Simulation summary

Within r2SCAN meta-GGA, hexagonal Ti$_3$Mo$_3$Ge$_2$C (space group P$\bar{6}$2m, No. 189) is found to have a net magnetic moment of 0.00 μB/atom.
tetragonal K$_2$CdI$_2$F$_2$ (space group I4/mmm, No. 139) was studied in optB86b-vdW, where its density equals 4.31 g/cm³ and its energy above competing phases equals -5 meV/atom.
rhombohedral potassium indium oxide (KInO) (space group R3m, No. 160) was studied in r²SCAN+rVV10, where its computed least direct gap equals 1.95 eV.
orthorhombic lithium vanadium oxide (Li$_3$V$_2$O$_5$) (space group Fddd, No. 70) was studied in r²SCAN+U, where its density equals 3.89 g/cm³ and its energy above competing phases equals 28 meV/atom.
Within r2SCAN meta-GGA, rhombohedral La$_2$Ni$_3$Rh intermetallic (space group R$\bar{3}$m, No. 166) is found to have a net magnetic moment of 0.00 μB/atom.
lithium niobite (LiNbO$_2$) (-1.5% biaxial strain in the (0001) plane) was studied in PET-MAD-S 1.6 (machine-learned potential), where its volume equals 9.3 Å³/atom. As measured, unstrained LiNbO2 (P63/mmc) has a volume of 9.66 Å³/atom (diffraction).
Within r2SCAN meta-GGA, Ca5Pt2Bi (space group I4/mcm) is found to have a formation energy of -0.93 eV/atom.
Within r2SCAN meta-GGA, tetragonal potassium cobalt iodide (K$_2$CoI$_4$) (space group I$\bar{4}$2m, No. 121) is found to have a density of 3.66 g/cm³, an energy above competing phases of 25 meV/atom and a cohesive energy of 2.72 eV/atom.
tetragonal actinium silver antimonide (AcAgSb$_2$) (space group P4/nmm, No. 129) was studied in r²SCAN+rVV10, where its net magnetic moment equals 0.00 μB/atom.
Within rev-vdW-DF2, a two-dimensional (2D) nanosheet of monoclinic iron nickel chloride (FeNiCl$_4$) (space group C2/m, No. 12) (2 layers) is found to have a mean distance to the nearest neighbour of 2.407 Å, a height between the outermost atoms of 8.531 Å and a mean spacing of the layers of 5.780 Å.
hexagonal uranium platinum arsenide (UPtAs) (space group P6$_3$/mmc, No. 194) was studied in r2SCAN meta-GGA, where its density equals 13.39 g/cm³ and its cohesive energy equals 5.68 eV/atom.
Within optB86b-vdW, W2O5Cl2 (space group C2/m) is found to have a formation energy of -1.99 eV/atom.
Ba4AgPbP (space group P4/mmm) was studied in DFT (PBEsol), where its volume equals 35.5 Å³/atom.
cubic BAs (space group F-43m) (at 10 GPa) was studied in GW (G0W0 from PBEsol), where its computed smallest direct gap equals 4.212 eV. When BAs (F-43m) at ambient pressure is measured, the smallest direct gap is 4.12 eV (298 K, ellipsometry).
cubic VOs intermetallic (space group Pm$\bar{3}$m, No. 221) (no spin) was studied in DFT (PBE), where its volume equals 13.8 Å³/atom.
Within r2SCAN meta-GGA, tetragonal actinium platinum silicide (AcPt$_2$Si$_2$) (space group P4/nmm, No. 129) is found to have a volume of 19.2 Å³/atom.